First-principles data

Crystal; Space group; Case; Theory; Volume [Å³/atom]; expt.
Na2CdSnS4; Pc; -; DFT-r2SCAN; 27.1; -
scheelite-type BaMoO4; I41/a; -; DFT-r2SCAN; 16.8; volume = 16.67 Å³/atom (298 K, diffraction)
rock salt MgS; -; +3% uniaxial deformation along [110]; DFT-PBE; 18.1; unstrained MgS (Fm-3m): volume = 17.61 Å³/atom (diffraction)
Pb3Br2Cl4; P212121, #19; -; r2SCAN+rVV10; 26.7; -